Calculated properties

orthorhombic La2SnO5 (space group Pnma); HSE06; volume 16.3 Å3/atom
orthorhombic CaPb2Ti3O9 (space group Cmmm), at 4.5 GPa; HSE06; volume 11.6 Å3/atom
tetragonal Fe8Ni (space group I4/mmm); r2SCAN; volume 11.6 Å3/atom
Ir11Zn6B5 (space group Pmm2); r2SCAN; volume 12.4 Å3/atom
orthorhombic AuC2N3 (space group Cmcm), (001) in-plane biaxial strain of +1.2%; rVV10; volume 14.5 Å3/atom
Y3Al5O12 garnet; revPBE+D3; volume 10.9 Å3/atom; vs measured: volume 10.80 Å³/atom (293 K, diffraction)
tetragonal CaAg3Ga (space group I4mm); r2SCAN; volume 21.0 Å3/atom
monoclinic Mg2Cd2ZnS5 (space group Cm); r2SCAN; volume 23.0 Å3/atom